The ionization energy of Nb is 652 kJ/mol. The measured ionization energy of P is 1012 kJ/mol.